cubic In2O3: theory against experiment

### Lattice constant a
| source | value | notes |
|---|---|---|
| lab | 10.118 Å | bcc cubic |
| lab | 10.14 Å | cubic |
| HSE06 | 10.12 Å | calculated |
| B3LYP | 10.24 Å | calculated |
| r2SCAN+D3 | 10.13 Å | calculated |
| PBEsol | 10.16 Å | calculated |
| PBE0 | 10.14 Å | calculated |
| MS2 | 10.16 Å | calculated |
| rev-vdW-DF2 | 10.22 Å | calculated |
| optB88-vdW | 10.25 Å | calculated |
| r2SCAN | 10.16 Å | calculated |
| PBE | 10.3 Å | calculated |
| BEEF-vdW | 10.32 Å | calculated |
| LDA | 10.06 Å | calculated |
| optB86b-vdW | 10.21 Å | calculated |
| vdW-DF-cx | 10.18 Å | calculated |

### Cohesive energy
| source | value | notes |
|---|---|---|
| lab | 4.4626 eV per atom | cubic, 0 K |
| lab | 4.46 eV per atom | heats of formation |
| lab | 2152 kJ/mol, or 4.461 eV per atom | cubic, atomization energy at 0 K |
| lab | 4.49 eV per atom | - |
| r2SCAN | 4.51 eV/atom | calculated |
| r2SCAN+rVV10 | 4.68 eV/atom | calculated |
| diffusion Monte Carlo, on the r2SCAN structure | 4.55 eV/atom | calculated |

### Heat capacity at 300 K
| source | value | notes |
|---|---|---|
| lab | 92 J/(mol K) | heat capacity, 298.15 K |
| lab | 22.4 cal/(mol K) | heat capacity, single crystal, 273 to 373 K, mean over the temperature range |
| r2SCAN | 100.5 J/(K mol In2O3) | calculated |

### Volume
| source | value | notes |
|---|---|---|
| lab | 12.94 Å³/atom | diffraction |
| PBE | 13.61 Å³/atom | calculated |
| SevenNet-l3i5+D3(BJ) (machine-learned potential) | 13.42 Å³/atom | calculated |
| PBE0 | 13.02 Å³/atom | calculated |
| PET-OMAD-S+D3(BJ) (machine-learned potential) | 12.95 Å³/atom | calculated |
| HSE06 | 13.03 Å³/atom | calculated |
| LDA | 12.73 Å³/atom | calculated |
| revTPSS | 13.27 Å³/atom | calculated |
| PBE+D3 | 13.37 Å³/atom | calculated |
| SevenNet-l3i5 (machine-learned potential) | 13.66 Å³/atom | calculated |
| PET-OMAD-S (machine-learned potential) | 13.15 Å³/atom | calculated |
| vdW-DF-cx | 13.18 Å³/atom | calculated |
| rev-vdW-DF2 | 13.35 Å³/atom | calculated |
| r2SCANh | 12.97 Å³/atom | calculated |
| PBEsol | 13.12 Å³/atom | calculated |

### Band gap
| source | value | notes |
|---|---|---|
| lab | 2.6 eV | - |
| lab | 2.9 eV | cubic bixbyite |
| lab | 2.8 eV | cubic |
| PBEsol | 1.01 eV | calculated |
| PBE | 0.94 eV | calculated |
| LDA | 0.96 eV | calculated |
| GW (G0W0@r2SCAN) | 2.85 eV | calculated |
| r2SCAN | 1.65 eV | calculated |
| PBEsol+D3 | 1.02 eV | calculated |
| GW (G0W0@HSE06) | 3.34 eV | calculated |
| HSE06 | 2.61 eV | calculated |
| DD-RSH-CAM with spin-orbit coupling | 3.68 eV | calculated |
| HSEsol | 2.48 eV | calculated |
| r2SCANh | 2.49 eV | calculated |
| r2SCAN+D3(BJ) | 1.66 eV | calculated |
| PBE0 | 3.33 eV | calculated |
| mBJ | 3.06 eV | calculated |

### Density
| source | value | notes |
|---|---|---|
| lab | 7.18 g/cm³ | cubic, 298 K |
| lab | 7.2 g/cm³ | - |
| lab | 7.12 g/cm³ | bulk |
| PBEsol | 7.008 g/cm³ | calculated |
| r2SCAN+rVV10 | 7.1 g/cm³ | calculated |
| r2SCAN+U | 7.04 g/cm³ | calculated |
| PBE | 6.755 g/cm³ | calculated |
| r2SCAN | 7.04 g/cm³ | calculated |
| HSE06 | 7.07 g/cm³ | calculated |
| r2SCANh | 7.11 g/cm³ | calculated |